Zn3KCs4F12 [Im-3m, No. 229] by DFT (r2SCAN) -> density of states at the Fermi level 0.28 per eV per atom
β-Nb2C [P-31m], (10-10) surface, ending in half a plane of Nb2C over Nb2C by DFT (r2SCAN) -> scalar surface stress ½ Tr f (positive if tensile) 0.8 N/m
InTbBa2S5 [Cmc21, No. 36] by r²SCAN+rVV10 -> electron DOS mass m_de 0.36 m_e, effective conduction band density of states (300 K) 5.4e+18 cm^-3, energy offset of the second conduction band from the first 0.30 eV, effective mass of a hole (m*_h) 1.3 m_e, hole DOS effective mass 1.6 m_e, 300 K effective density of valence-band states N_V 5.1e+19 cm^-3
Ti3CoPt2Si3 [P3m1] by hybrid DFT (HSE06) -> theoretical VBM–CBM gap 0.00 eV
Rb2LiVCl6 [C2/m], (010) surface, ending in 2 Cl over Rb2LiVCl2 by r²SCAN+U -> occupied surface-state energy relative to the VBM 0.19 eV, scalar surface stress ½ Tr f (positive if tensile) 0.0 N/m
PbPd5Si [P4/mmm, No. 123] by DFT (r2SCAN) -> V_zz(Pb) 2.95 ×10²¹ V/m², Pb-site field-gradient asymmetry parameter 0.00, V_zz(Si) -0.17 ×10²¹ V/m², Si-site field-gradient asymmetry parameter 0.00
BeCN2 [I-42d, No. 122], missing beryllium atom (VBe) by r²SCAN with HSE06 band edges -> N_unpaired (q = -1) 1, N_unpaired (q = -2) 0.00
weberite-type TaDy3O7 [C2221, No. 20] by DFT (r2SCAN) (remark: without LO-TO splitting) -> highest-frequency Γ mode without LO–TO splitting 892 cm^-1
La3MgIn2 [P4/mmm] by DFT (r2SCAN) -> bare Drude plasma energy 2.64 eV, minimum principal-axis bare plasma energy ħω_p,min 2.45 eV, energy of the lowest-lying plasmon 10.15 eV, solar absorptance of an opaque sample 41 %, luminous transmittance T_lum for a 10 nm thin film 21 %, hyperbolic bandwidth 0.00 eV
RaN2 [C2/c, No. 15], biaxial ε_∥ = -0.75%, (010) plane by DFT-PBEsol -> theoretical VBM–CBM gap 0.00 eV
FeB-type ZrGe, neutral missing germanium atom (VGe), Ge-rich limit by DFT (r2SCAN) -> energy of formation with atoms fixed at their unrelaxed positions 2.70 eV, total magnetic moment change ΔM 0.0 Bohr magnetons
Ac2CeCaP4 [P2/m, No. 10] by r²SCAN+rVV10 -> hole eff. mass (3° from [101]) 0.45 m_e, hole eff. mass (b direction) 0.72 m_e, hole eff. mass (3° from [10−1]) 2.1 m_e
B0.969In0.031P [F-43m], random alloy by hybrid DFT (HSE06) -> theoretical VBM–CBM gap 1.89 eV
CdCu2SiS4 [I-42m, No. 121] by hybrid DFT (HSE06) -> average volume per atom 19.4 Å^3/atom [experimental value: CdCu2SiS4 (Pmn21): volume 19.24 Å³/atom (diffraction)]
Al12PtLa4 [Im-3m, No. 229] by DFT (r2SCAN) -> bare Drude plasma energy 2.98 eV, energy of the lowest-lying plasmon 14.20 eV, quasi-static Q_LSPR (−ε_1/ε_2) at 633 nm 0.11, solar absorptance of an opaque sample 38 %, luminous transmittance T_lum for a 10 nm thin film 17 %, mean ε2 over 800–2500 nm (interband only, no Drude term) 43
VGdO4 [P2/c, No. 13], at the lattice parameters of GdTaO4 by hybrid DFT (HSE06) -> largest local spin magnetic moment μ_spin 6.847 Bohr magnetons
Au3Mg [Cmcm, No. 63] by DFT (r2SCAN) -> ΔE_f -0.41 eV/atom
AlPtS2 [R-3m] by PET-OMAD-S (machine-learned potential) -> elastic constant C44 8.14 GPa, Voigt-Reuss-Hill Poisson ratio ν_VRH 0.395, speed of sound (longitudinal, polycrystalline) 4.254 km s⁻¹, transverse elastic wave velocity in the polycrystal 1.772 km s⁻¹, Debye temperature derived from elastic moduli 229.8 K
Ti2As [I4/mmm, No. 139] by DFT (r2SCAN) -> average volume per atom 15.9 Å^3/atom
Pt5NiCo6 [Immm, No. 71] by DFT (r2SCAN) -> magnetic moment per atom 1.24 μB per atom
GeHf2SiSb2 [P-4m2, No. 115] by PET-OMat-S (machine-learned potential) -> average volume per atom 20.5 Å^3/atom
Cu3Li5O6 [P1, No. 1] by DFT (r2SCAN) -> shortest Cu–O distance 1.83 Å, shortest Li–O distance 1.87 Å
Ba2Mg16Al [R3m] by DFT (r2SCAN) (remark: metallic, and in good metals electrons carry most of the heat) -> electronic contribution to the thermal conductivity at 300 K (Wiedemann–Franz law) 19 W/(m K), K/μ 1.32, compressional wave velocity 5.39 km s⁻¹, transverse sound velocity 3.31 km s⁻¹, average elastic wave velocity v_m 3.65 km s⁻¹, θ_Debye 366 K, glass limit of κ_lat 0.76 W/(m K)
EuTl3 [Pm-3m] by DFT (r2SCAN) -> average volume per atom 28.5 Å^3/atom [experimental value: volume 26.26 Å³/atom (diffraction)]
RhTi [P2/m, No. 10] by DFT (r2SCAN) -> lowest ω_opt(Γ) (< 0 if imaginary) 102.9 cm^-1
Pt3Si [C2/m], (11-1) surface by DFT (r2SCAN) -> work function Φ 5.31 eV
Mg2Sr2As3 [C2/m, No. 12] by r²SCAN + spin-orbit coupling -> valence-band spin splitting 0.00 meV, coefficient α of the SOC-induced valence-band spin splitting 0.00 eV Å, magnitude of the conduction-band spin splitting 0.00 meV, conduction band spin splitting parameter α_c 0.00 eV Å
2H-GaAgO2, negative charge carriers (e⁻) by r²SCAN + spin-orbit coupling (remark: The undoped crystal's own electrons and holes change the coefficient by 10 μV/K or more up to 10¹⁸ per cm³ at 900 K, and the second set's often at heavier doping and lower temperature too. Those values hang on the gap, and on giving electrons and holes the same relaxation time. r2SCAN usually makes a gap too narrow. HSE06 gives these bands a gap of 2.05 eV) -> (S²σ/τ)_max at T = 300 K 2.6 ×10¹⁰ W/(m K² s), (S²σ/τ)_max at T = 600 K 7.4 ×10¹⁰ W/(m K² s), (S²σ/τ)_max at T = 900 K 13 ×10¹⁰ W/(m K² s)
PrAsSe [P4/nmm], (100) surface, ending in PrAsSe over PrAsSe by DFT (r2SCAN) -> work function Φ 4.36 eV
Sc4TiIn3 [I4/mmm] by DFT (r2SCAN) -> G 36.3 GPa, modulus of elasticity in tension 93.7 GPa, Poisson coefficient 0.29, D_calc 5.38 g/cm3, hydrostatic bulk modulus 74.9 GPa, universal anisotropic index 3.8
Fr2TcBr6 [Fm-3m] by r²SCAN+rVV10 -> V_zz(Br) 32.4 ×10²¹ V/m², Br-site field-gradient asymmetry parameter 0.00, Br NQCC (absolute value) 242 MHz, maximum bromine nuclear quadrupole resonance (NQR) frequency 121 MHz
HfO2 [Pca21], interstitial B by r²SCAN with HSE06 band edges (remark: further charges may be stable) -> zero-phonon line energy E_ZPL for capture of a hole by the defect with charge +1 3.96 eV